Computed values

Compound  Space group  Theory  Volume per atom [Å3/atom]  observed
CaCoO₃  Imma, orthorhombic  r2SCAN  10.3  -
ferric arsenate  I4̄, tetragonal  PBE  18.9  FeAsO4 (P21/c): volume = 12.36 Å³/atom (diffraction)